C5FeTe5 [C2/c, no. 15] | DFT-HSE06 | calculated minimum direct band gap 1.177 eV | hole effective mass mh* harmonically averaged over directions 0.562 m₀
Li4H2O2BrCl [Pm, no. 6] | LC-ωPBE | calculated minimum direct band gap 10.48 eV
ordered Rb0.25K0.75I [Cmmm, no. 65], lattice parameters set to RbTl3I4 values | vdW-DF3-opt1 | calculated minimum direct band gap 3.900 eV
BeSe2 [Pa-3, no. 205], under an applied pressure of 2 GPa | M05 | calculated minimum direct band gap 2.330 eV
In2AlN3 [P3m1, no. 156], ε_[0001] = +0.5%, uniaxial | DFT-PBEsol | calculated minimum direct band gap 0.308 eV
ordered Cd0.5Zn0.5S [R3m, no. 160], strained +3% in shear between [0001] and [11-20] | DFT-HSE06 | calculated minimum direct band gap 2.369 eV | strain-induced change in total energy 1.296 meV/atom | tangential stress 0.611 GPa
Lu2C3N6 [C2/m, no. 12], lattice parameters set to Y2C3N6 values | MS1 | calculated minimum direct band gap 3.129 eV
Ba2MnZnO2SeS [P3m1, no. 156], ferromagnetic (0001) sheets with alternating magnetization | DFT-HSE06 | calculated minimum direct band gap 1.913 eV | max. atomic spin moment ms 4.458 μ_B
PbV2O6 [Pmma], on the lattice of PbNb2O6 | DFT-HSE06 | calculated minimum direct band gap 1.056 eV [experiment: unstrained PbV2O6 (Pnma): band gap 2.6 eV]
Ba2PbTe3 [P-3m1] | DFT-HSE06 | calculated minimum direct band gap 2.303 eV | Hill-averaged shear modulus GH 18.91 GPa | E_VRH 47.79 GPa | elastic constant C11 57.25 GPa | elastic constant C12 17.14 GPa | elastic constant C13 26.01 GPa
ordered Sn0.5Si6.5Pb [P-42m, no. 111], biaxially strained by +1.2% in the (001) plane | DFT-HSE06 | calculated minimum direct band gap 0.370 eV
C6N6O3 [P63/m] | HSE06+D3(BJ) | calculated minimum direct band gap 3.794 eV | hole effective mass mh* harmonically averaged over directions 5.743 m₀ | Hill-averaged shear modulus GH 4.62 GPa | E_VRH 11.75 GPa | elastic constant C11 16.91 GPa | elastic constant C12 3.32 GPa
BaMgO2 [P3_121, no. 152] | DSH | calculated minimum direct band gap 6.407 eV
AlB4N5 [I-4m2, no. 119], ε_[110] = +2%, uniaxial | r2SCANh | calculated minimum direct band gap 4.929 eV
chalcopyrite silver indium ditelluride, biaxially strained by -1.6% in the (100) plane | DFT-HSE06 | calculated minimum direct band gap 0.989 eV | strain-induced change in total energy 2.392 meV/atom | ⟨σ∥⟩ (tension positive) -0.706 GPa [experiment: unstrained AgInTe2 (I-42d): smallest direct gap 1.12 eV (300 K, absorption)]
Ga4BP5 [I-4m2, no. 119] | CAM-B3LYP | calculated minimum direct band gap 4.164 eV
bromine(V) fluoride (BrF5) [Cmc2_1, no. 36], under an applied pressure of 4.5 GPa | HSE06+D3(BJ) | calculated minimum direct band gap 5.537 eV
Ba3HfZr2O9 [P-3m1, no. 164] | vdW-DF3-opt2 | calculated minimum direct band gap 3.522 eV
ordered Cd0.8Mg0.2S [I-4m2, no. 119] | DFT-HSE06 | calculated minimum direct band gap 2.468 eV
RbAlTe2 [I4/mcm, no. 140], lattice parameters set to KAlTe2 values | TPSS | calculated minimum direct band gap 2.079 eV
TiSHCl [R3m, no. 160], biaxially strained by -1.6% in the (0001) plane | r2SCAN+D3(BJ) | calculated minimum direct band gap 1.731 eV
magnesium indate (MgIn2O4) [Cmcm, no. 63] | DFT-HSE06 | calculated minimum direct band gap 3.105 eV
hexagonal LaBr3 [P63/m] | r2SCAN+D4 | calculated minimum direct band gap 3.623 eV [experiment: optical gap 5.4 eV (10 K, synchrotron luminescence excitation spectra)]
B8 barium monoxide | B3LYP | calculated minimum direct band gap 4.261 eV [experiment: BaO (NaCl type, Fm-3m): smallest direct gap 3.98 eV (single crystal, 2 K, direct gap at X point)]
Cs2K2ZrSe4 [C222, no. 21] | DD-RSH-CAM | calculated minimum direct band gap 4.673 eV
Ba3Sn2O7 [Cmmm, no. 65], biaxially strained by -2.4% in the (100) plane | mBJ | calculated minimum direct band gap 3.459 eV
In3AlAs2Sb2 [Pmm2, no. 25], ε_[010] = +3%, uniaxial | DFT-HSE06 | calculated minimum direct band gap 0.245 eV
Mg4ZnO5 [R-3m] | DFT-HSE06 | calculated minimum direct band gap 5.312 eV
HgO [P3221] | HSE06+D3 (remark: doubtful: two programs disagree under rVV10) | calculated minimum direct band gap 2.812 eV
Ga2Sc2AlN5 [R3m, no. 160], under an applied pressure of 12 GPa | evGW0@r2SCAN | calculated minimum direct band gap 2.744 eV
Li2HCl [R-3m], (11-20) surface, 5.0 Å film | HSE06@PBE | calculated minimum direct band gap 4.428 eV
Sr2YAgSe4 [P2/m, no. 10] | DFT-HSE06 | calculated minimum direct band gap 2.167 eV